Computed values

DFT-PBEsol predicts that rock-salt LiCl (Fm-3m) (at 6 GPa) (remark: without LO-TO splitting) has a highest-frequency Γ mode without LO–TO splitting of 308 cm^-1. Experimentally, LiCl (Fm-3m) has a highest zone-centre phonon of 201 cm⁻¹ (film, far-infrared transmission). r2SCAN+rVV10 predicts that triclinic Fe$_{2}$B$_{2}$O$_{5}$ (P$\bar{1}$, triclinic) has a largest site-resolved magnetic moment of 3.38 Bohr magnetons, a magnetization of 0.00 T and a FM stabilisation energy against the most favourable competing order of -7 meV per magnetic atom. PBEsol+DMFT at 600 K predicts that distorted infinite-layer FeCaO$_{2}$ (double counting: following, kelvin: 600) has a proportion of states on the magnetic ions at that gap's poorer edge of 79 %. r2SCAN+rVV10 predicts that tetragonal AgLiCs$_{2}$Po$_{2}$ (P$\bar{4}$m2, tetragonal) has a magnetization M of 0.00 Bohr magnetons per atom. DFT-PBEsol predicts that fluorite-type BaF$_{2}$ (uniaxial strain ∥ [001]: -2.4%) has a mean atomic volume of 19.3 Å³/atom. Experiment gives unstrained BaF2 (Fm-3m) a volume of 19.86 Å³/atom (diffraction). DFT-HSE06 gives rhombohedral MnLiP (R$\bar{3}$m, rhombohedral) a computed smallest direct band-gap energy E$_{g}$,dir of 2.04 eV. DFT (LDA) predicts that monoclinic ZrGe$_{3}$O$_{8}$ (P2/m, monoclinic) has an E$_{f}$ of -2.46 eV atom⁻¹. DFT-PBEsol gives BaAl2Si2 (I4/mmm) (compare: structure) a volume calculated with the PBEsol functional of 21.30 Å³/atom and a formation energy calculated with the PBEsol functional of -0.337 eV atom⁻¹. Experiment gives BaAl2Si2 (Pnma) a volume of 23.12 Å³/atom (10 K, diffraction).